{"compound": "HfZrN2O", "space_group": "I4mm", "system": "+0.5% strain applied along the [110] axis", "method": "PBEsol on HSE06 bands + spin-orbit coupling", "electron mobility at 300 K (mean over directions) [cm²/(V s)]": 182.2, "electron mobility at 300 K (along the stress) [cm²/(V s)]": 270.8, "electron mobility at 300 K (across the stress, on average) [cm²/(V s)]": 137.9}
{"compound": "chalcopyrite magnesium germanium arsenide", "method": "PBEsol on HSE06 bands + spin-orbit coupling", "electron mobility at 300 K (mean over directions) [cm²/(V s)]": 3206, "electron mobility at 300 K (in the basal plane) [cm²/(V s)]": 3139, "electron mobility at 300 K (along c) [cm²/(V s)]": 3342, "hole mobility at 300 K (mean over directions) [cm²/(V s)]": 473.9, "hole mobility at 300 K (in the basal plane) [cm²/(V s)]": 344.1, "hole mobility at 300 K (along c) [cm²/(V s)]": 733.5}
{"compound": "RuGa2", "space_group": "Fddd", "system": "under biaxial strain of +1.5% in the (001) plane", "method": "PBEsol on HSE06 bands + spin-orbit coupling", "electron mobility at 300 K (mean over directions) [cm²/(V s)]": 12.36, "electron mobility at 300 K (in the strained plane, on average) [cm²/(V s)]": 11.06, "electron mobility at 300 K (normal to the strained plane) [cm²/(V s)]": 14.96, "hole mobility at 300 K (mean over directions) [cm²/(V s)]": 588.3, "hole mobility at 300 K (in the strained plane, on average) [cm²/(V s)]": 596.5, "hole mobility at 300 K (normal to the strained plane) [cm²/(V s)]": 572.1, "observed": "RuGa2 (Fddd): hole mobility = 129 cm²/(V s) (polycrystal, 95% dense, 1.1e+18 carriers per cm³, 300 K, Hall mobility, Hall effect)"}
{"compound": "Al2NP", "space_group": "Pmn21", "method": "PBEsol on HSE06 bands + spin-orbit coupling", "electron mobility at 300 K (mean over directions) [cm²/(V s)]": 458.4, "electron mobility at 300 K (in the strained plane, on average) [cm²/(V s)]": 484.9, "electron mobility at 300 K (normal to the strained plane) [cm²/(V s)]": 405.5, "hole mobility at 300 K (mean over directions) [cm²/(V s)]": 104.4, "hole mobility at 300 K (in the strained plane, on average) [cm²/(V s)]": 120.9, "hole mobility at 300 K (normal to the strained plane) [cm²/(V s)]": 71.20}
{"compound": "CuPt-ordered InAlP2", "space_group": "R3m", "method": "PBEsol on HSE06 bands + spin-orbit coupling", "electron mobility at 300 K (mean over directions) [cm²/(V s)]": 317.9, "electron mobility at 300 K (in the basal plane) [cm²/(V s)]": 288.6, "electron mobility at 300 K (along c) [cm²/(V s)]": 376.5, "electron mobility at 300 K (along the stress) [cm²/(V s)]": 376.5, "electron mobility at 300 K (across the stress, on average) [cm²/(V s)]": 288.6, "hole mobility at 300 K (mean over directions) [cm²/(V s)]": 169.2, "observed": "Al0.5In0.5P (alloy, F-43m): electron mobility = 400 cm²/(V s) (1e+17 carriers per cm³, 300 K, n-type, Se-doped)"}
{"compound": "Al2PAs", "space_group": "P-4m2", "system": "+2.4% strain applied along the [001] axis", "method": "PBEsol on HSE06 bands + spin-orbit coupling", "electron mobility at 300 K (mean over directions) [cm²/(V s)]": 621.6, "electron mobility at 300 K (along the stress) [cm²/(V s)]": 821.5, "hole mobility at 300 K (mean over directions) [cm²/(V s)]": 227.1, "hole mobility at 300 K (along the stress) [cm²/(V s)]": 182.4, "hole mobility at 300 K (across the stress, on average) [cm²/(V s)]": 249.5}
{"compound": "wurtzite aluminum nitride", "system": "applied [0001]–[1-100] shear of +2.25%", "method": "PBEsol on HSE06 bands + spin-orbit coupling", "electron mobility at 300 K (mean over directions) [cm²/(V s)]": 839.6, "hole mobility at 300 K (mean over directions) [cm²/(V s)]": 71.69, "observed": "unstrained AlN (P63mc): electron mobility = 426 cm²/(V s); unstrained AlN (wurtzite, P63mc): hole mobility = 14 cm²/(V s) (300 K, intrinsic)"}
{"compound": "CsYS2", "space_group": "R-3m", "method": "PBEsol on HSE06 bands + spin-orbit coupling", "electron mobility at 300 K (mean over directions) [cm²/(V s)]": 40.05, "electron mobility at 300 K (in the basal plane) [cm²/(V s)]": 43.01, "electron mobility at 300 K (along c) [cm²/(V s)]": 34.13}